Calculated properties

zirconium ditelluride, sheet, parallel bilayer, Te-on-Te stacking by PBE+D3(BJ) => DOS within ~0.2 eV of EF 0.321 states/eV per atom, adhesion energy between the two layers 0.313 J m-2
antiperovskite Ni3InN by DFT-LDA => DOS within ~0.2 eV of EF 0.371 states/eV per atom
AgCuAl2 [P3m1, no. 156] by DFT (PBEsol) (remark: doubtful) => DOS within ~0.2 eV of EF 0.271 states/eV per atom
Ni3AgIn2 [P-6m2] by DFT (PBEsol) => DOS within ~0.2 eV of EF 0.580 states/eV per atom, Hill-averaged shear modulus GH 47.69 GPa, VRH Young's modulus 126.6 GPa, elastic stiffness constant C11 196.8 GPa, elastic stiffness constant C12 107.2 GPa, elastic stiffness constant C13 69.66 GPa
fluorite-type PtSn2 [Fm-3m], -3% uniaxial strain along [111] by r2SCAN meta-GGA => DOS within ~0.2 eV of EF 0.320 states/eV per atom, average vF 9.013 10⁵ m/s, direction-averaged Drude plasma frequency 5.908 eV, ħω_p,ab 5.966 eV, Drude ħω_p (c-axis component) 5.790 eV, (ρλ)_avg over directions 14.44 10⁻¹⁶ Ω m²
LaIn3 [Pm-3m, no. 221] by DFT (PBEsol) => DOS within ~0.2 eV of EF 0.491 states/eV per atom, Hill-averaged shear modulus GH 33.21 GPa, VRH Young's modulus 83.87 GPa, elastic stiffness constant C11 97.75 GPa, elastic stiffness constant C12 39.52 GPa, elastic stiffness constant C44 36.26 GPa
Heusler HfNi2Al [Fm-3m, no. 225] by DFT-LDA => DOS within ~0.2 eV of EF 0.694 states/eV per atom, average vF 3.866 10⁵ m/s, Hill-averaged shear modulus GH 49.75 GPa, VRH Young's modulus 137.2 GPa, elastic stiffness constant C11 253.3 GPa, elastic stiffness constant C12 156.4 GPa
fluorite-type lanthanum dihydride [Fm-3m, no. 225], +1% biaxial strain in (001), no Poisson relaxation by DFT-LDA => DOS within ~0.2 eV of EF 0.328 states/eV per atom, average vF 4.946 10⁵ m/s
AlB2-type scandium diboride by DFT-LDA => DOS within ~0.2 eV of EF 0.305 states/eV per atom, average vF 6.040 10⁵ m/s, Hill-averaged shear modulus GH 212.4 GPa, VRH Young's modulus 477.7 GPa, elastic stiffness constant C11 536.9 GPa, elastic stiffness constant C12 54.16 GPa [experiment: Young's modulus = 480 GPa (experiment quoted from Levchenko et al.)]
β-tin Si [I41/amd] by PW91 => DOS within ~0.2 eV of EF 0.358 states/eV per atom, average vF 12.71 10⁵ m/s
TaW2 [P-3m1, no. 164] by DFT (PBEsol) => DOS within ~0.2 eV of EF 0.425 states/eV per atom, average vF 7.730 10⁵ m/s, direction-averaged Drude plasma frequency 7.396 eV, ħω_p,ab 7.387 eV, Drude ħω_p (c-axis component) 7.414 eV, (ρλ)_avg over directions 8.597 10⁻¹⁶ Ω m²
HfTiSi4 [Amm2, no. 38] by r2SCAN meta-GGA => DOS within ~0.2 eV of EF 0.207 states/eV per atom
Au5Ag [C2/m, no. 12], (110) surface, d_slab = 10.9 Å by DFT (PBE) => DOS within ~0.2 eV of EF 0.303 states/eV per atom
TiTaSi2 [Immm], (100) surface, 7.1 Å film by DFT (PBE) (remark: doubtful) => DOS within ~0.2 eV of EF 0.686 states/eV per atom
MoCu [P4/mmm, no. 123], in the AuCu lattice by DFT (PBE) => DOS within ~0.2 eV of EF 0.699 states/eV per atom, average vF 5.171 10⁵ m/s
B1 cadmium oxide, +1.5% biaxial strain in (111), no Poisson relaxation by DFT (PBE) (remark: doubtful) => DOS within ~0.2 eV of EF 0.043 states/eV per atom
W2GeSi3 [P4mm, no. 99] by r2SCAN meta-GGA => DOS within ~0.2 eV of EF 0.083 states/eV per atom
TaNbW2 [P4/mmm, no. 123] by DFT (PBE) => DOS within ~0.2 eV of EF 0.705 states/eV per atom, average vF 6.544 10⁵ m/s
Zn3In2 [R-3m, no. 166], in the Li3In2 lattice by DFT (PBE) => DOS within ~0.2 eV of EF 0.396 states/eV per atom
Bi3N4, sheet by DFT (PBE) => DOS within ~0.2 eV of EF 0.626 states/eV per atom
Pt2In3 [P-3m1] by WC => DOS within ~0.2 eV of EF 0.244 states/eV per atom
Mo2ZrCN2 [P3m1] by DFT (PBE) => DOS within ~0.2 eV of EF 0.501 states/eV per atom
SrAl2 [Fd-3m, no. 227], in the SrRh2 lattice by PW91+SOC => DOS within ~0.2 eV of EF 0.457 states/eV per atom
fcc silver by AM05 => DOS within ~0.2 eV of EF 0.257 states/eV per atom, average vF 14.50 10⁵ m/s, direction-averaged Drude plasma frequency 9.300 eV, (ρλ)_avg over directions 8.377 10⁻¹⁶ Ω m² [experiment: plasma energy = 9.02 eV (Drude fit to optical data)]
beta-Sn [I41/amd] by DFT (PBE) => DOS within ~0.2 eV of EF 0.466 states/eV per atom, average vF 12.93 10⁵ m/s
Pt2Al3 [P-3m1, no. 164] by DFT (PBE) => DOS within ~0.2 eV of EF 0.176 states/eV per atom
WC-type MoN [P-6m2] by r2SCAN meta-GGA => DOS within ~0.2 eV of EF 0.531 states/eV per atom, average vF 6.455 10⁵ m/s, direction-averaged Drude plasma frequency 7.764 eV, ħω_p,ab 7.337 eV, Drude ħω_p (c-axis component) 8.555 eV, (ρλ)_avg over directions 5.534 10⁻¹⁶ Ω m²
RuCu [P-6m2] by PBE+SOC => DOS within ~0.2 eV of EF 1.241 states/eV per atom, average vF 3.597 10⁵ m/s
D022 vanadium trialuminide, uniaxial strain ∥ [110]: +4.5%, transverse dimensions constant by r2SCAN meta-GGA (remark: doubtful) => DOS within ~0.2 eV of EF 0.170 states/eV per atom
YPt5 [P6/mmm, no. 191], in the YCu5 lattice by AM05 => DOS within ~0.2 eV of EF 0.613 states/eV per atom
hafnium indium carbide [P63/mmc, no. 194], in the Ti2InC lattice by r2SCAN meta-GGA => DOS within ~0.2 eV of EF 0.234 states/eV per atom
RhCo2Pt3 [P4/mmm, no. 123] by DFT-LDA => DOS within ~0.2 eV of EF 1.439 states/eV per atom, spin polarisation near the Fermi level -17.44 %, maximum site-projected spin moment 1.823 Bohr magnetons